{"compound": "CuBO2", "space_group": "I-42d, #122", "system": "missing Cu atom (V_{Cu}), under the most favorable growth conditions for the defect", "method": "r2SCAN with HSE06 band edges", "remark": "further charges may be stable; Its formation energy is below zero at every Fermi level, so either the crystal takes up this defect in bulk, or a competing phase that would limit it isn't listed", "formation energy with Fermi level in mid gap [eV]": -1.47}
{"compound": "Mg3Ru", "space_group": "P63/mmc", "method": "r²SCAN", "volume [Å³ per atom]": 17.4}
{"compound": "InGa7Se7S", "space_group": "P3m1, #156", "system": "P = 3 GPa", "method": "rev-vdW-DF2", "electron effective mass [electron masses]": 0.10}
{"compound": "LiPbCrO4", "space_group": "Imma", "method": "r2SCAN+U", "sizes of spin moments (with spin-orbit coupling, Cr) [μB]": 2.44}
{"compound": "BaCuO2", "space_group": "Cmcm, #63", "method": "r2SCAN+U", "density [g/cm³]": 5.86, "energy above competing phases [meV/atom]": -25}
{"compound": "Mg4Sb2O9", "space_group": "P-1, #2", "method": "r²SCAN", "electrons per atom (filled shells, Sb 5s)": 0.7, "band centre from the valence band top (filled shells, Sb 5s) [eV]": -7.75, "electrons per atom (filled shells, Sb 5p)": 1.1, "band centre from the valence band top (filled shells, Sb 5p) [eV]": -4.45, "electrons per atom (filled shells, O 2p)": 5.2, "band centre from the valence band top (filled shells, O 2p) [eV]": -2.18}
{"compound": "InAl3Sb4", "space_group": "P3m1, #156", "method": "r2SCAN+rVV10", "shear modulus [GPa]": 29, "Young's modulus [GPa]": 73}
{"compound": "Ni3O8", "space_group": "R-3, #148", "system": "S at the O position (S_{O}) (4-fold site), 1/24 substitution", "method": "GGA-PBEsol", "remark": "not the ground state; doubtful", "substitution energy [eV]": 0.12}
{"compound": "RbPbNbS4", "space_group": "P21/m, #11", "method": "HSE06", "computed least direct gap [eV]": 3.11, "computed band gap with spin-orbit coupling [eV]": 2.76, "computed least direct gap with spin-orbit coupling [eV]": 2.91}
{"compound": "PuTiBr6", "space_group": "C2/m", "method": "r2SCAN+U+rVV10", "electron mass within layers [m_e]": 3.0, "electron density of states mass [m_e]": 2.8, "effective density of conduction states at 300 K [per cm³]": 1.2e+20, "distance to the next conduction band of its spin [eV]": 0.07, "distance to the conduction bottom of the other spin [eV]": 0.84, "hole density of states mass [m_e]": 16}
{"compound": "AlB2-type ScB2", "space_group": "P6/mmm", "method": "GGA-PBEsol", "phonon-limited resistivity at 300 K [μΩ cm]": 7.6, "experiment": "resistivity = 15 μΩ cm (295 K)"}
{"compound": "beta-NiC2O4(001) surface", "method": "r2SCAN+U", "surface energy [J/m²]": 0.36}
{"compound": "fcc Al(100)/cubic TiPtGe(100) interface", "method": "r2SCAN+rVV10 with HSE06 band edges", "remark": "this method failed a lab check: a barrier's change between two metals on one substrate", "electron barrier [eV]": 0.918, "hole barrier [eV]": 0.586}
{"compound": "Bi3Se3O", "space_group": "P63/m, #176", "system": "H at the O position (H_{O}), 1/4 substitution", "method": "r²SCAN", "substitution energy [eV]": 3.55}
{"compound": "ZrCoCuIn", "space_group": "F-43m, #216", "method": "r2SCAN + SOC", "orbital moments (spins along [1 −1 1], Co) [μB]": 0.063, "orbital moments (spins along [110], Zr) [μB]": 0.000, "orbital moments (spins along [110], Co) [μB]": 0.067}
{"compound": "BaS3", "space_group": "P-421m, #113", "system": "(001) in-plane biaxial strain of +0.5%", "method": "HSE06", "strain normal to the (001) plane [%]": -0.293}
{"compound": "Cu3(PO4)2", "space_group": "P-1, #2", "method": "r²SCAN", "bulk modulus [GPa]": 76}
{"compound": "HgMn2SnCl8", "space_group": "P2/m, #10", "method": "r2SCAN+U+rVV10", "field gradient Vzz (Mn) [×10²¹ V/m²]": -1.04, "field gradient's asymmetry (Mn)": 0.54, "quadrupole coupling size (Mn) [MHz]": 8.32, "highest NQR line (Mn) [MHz]": 2.37, "field gradient Vzz (Sn) [×10²¹ V/m²]": 2.20, "field gradient's asymmetry (Sn)": 0.77}
{"compound": "amorphous La0.44Hf0.28Sr0.28O1.5", "method": "r2SCAN+rVV10", "remark": "a learned potential made the glass; this method failed its lab check; its conductivities tend to be low", "Allen-Feldman thermal conductivity (100 K) [W/(m K)]": 0.413, "Allen-Feldman thermal conductivity (150 K) [W/(m K)]": 0.535, "Allen-Feldman thermal conductivity (200 K) [W/(m K)]": 0.615, "Allen-Feldman thermal conductivity (250 K) [W/(m K)]": 0.667, "Allen-Feldman thermal conductivity (400 K) [W/(m K)]": 0.743, "Allen-Feldman thermal conductivity (500 K) [W/(m K)]": 0.764}
{"compound": "Ge7S5SeTe", "space_group": "R3m, #160", "method": "MACE-MPA-0 (machine-learned potential)", "bulk modulus [GPa]": 36}
{"compound": "Ni2VS4", "space_group": "Imma, #74", "method": "r²SCAN", "shear modulus [GPa]": 45.7, "Young's modulus [GPa]": 117, "Poisson ratio": 0.28, "density [g/cm³]": 4.41, "hydrostatic bulk modulus [GPa]": 86.2, "universal anisotropy index": 0.13}
{"compound": "ZnO", "system": "P at the O position (P_{O})", "method": "r2SCAN with HSE06 band edges", "zero phonon line (hole capture at charge -1) [eV]": 1.86, "mean phonon energy (hole capture at charge -1) [meV]": 47}
{"compound": "low-temperature La2WO6", "system": "holes", "method": "HSE06", "remark": "The holes are so heavy that they may hop rather than move in bands, which the calculation assumes", "Seebeck coefficient at 900 K (doping 1e+18 per cm³) [μV/K]": 824, "Seebeck coefficient at 900 K (doping 1e+19 per cm³) [μV/K]": 626, "Seebeck coefficient at 900 K (doping 1e+20 per cm³) [μV/K]": 428, "Seebeck coefficient at 900 K (doping 1e+21 per cm³) [μV/K]": 231}
{"compound": "ZnBeS2", "space_group": "Pmc21", "method": "r²SCAN", "bulk modulus [GPa]": 87}
{"compound": "RuIr4", "space_group": "I4/m", "system": "(100) surface, 15.1 Å film", "method": "LDA", "density of states within about 0.2 eV of the Fermi level [states/eV per atom]": 1.125}
{"compound": "Ti2GaN", "space_group": "P63/mmc, #194", "method": "GGA-PBEsol", "density [g/cm³]": 5.88, "energy above competing phases [meV/atom]": -55, "states at Fermi level [per eV per atom]": 0.41, "experiment": "density = 5.75 g/cm³ (hexagonal, from lattice parameters)"}
{"compound": "Zn5Te4S", "space_group": "Imm2, #44", "system": "at 300 kelvin", "method": "r2SCAN+rVV10", "lattice thermal conductivity within one 100 nm grain (a) [W/(m K)]": 4.7, "lattice thermal conductivity within one 100 nm grain (b) [W/(m K)]": 3.1, "lattice thermal conductivity within one 100 nm grain (c) [W/(m K)]": 3.6}
{"compound": "CuAuO2", "space_group": "I4122, #98", "method": "r²SCAN", "reflectance (450 nm) [%]": 27, "reflectance (550 nm) [%]": 22, "reflectance (633 nm) [%]": 14, "reflectance (650 nm) [%]": 13}
{"compound": "C17H10F6N2NiOS2", "space_group": "P-1, #2", "method": "r2SCAN+rVV10", "mean Bader charge (N) [e]": -1.20, "mean Bader charge (H) [e]": 0.16, "mean Bader charge (Ni) [e]": 0.81, "mean Bader charge (C) [e]": 0.31, "mean Bader charge (O) [e]": -1.20, "mean Bader charge (S) [e]": -0.01}
{"compound": "TiFeRuAl", "space_group": "F-43m, #216", "method": "r²SCAN", "elastic constant (C11) [GPa]": 323, "elastic constant (C12) [GPa]": 110, "elastic constant (C44) [GPa]": 107}
{"compound": "Hg4ZnSe2Te3", "space_group": "Imm2, #44", "method": "GGA-PBEsol", "formation energy [eV per atom]": -0.22}
{"compound": "I4/mcm CuAl2(110) on R-3m GaGeTe(0001)", "method": "r2SCAN+rVV10", "shortest distance across [Å]": 2.80, "interface dipole [eV]": 0.28}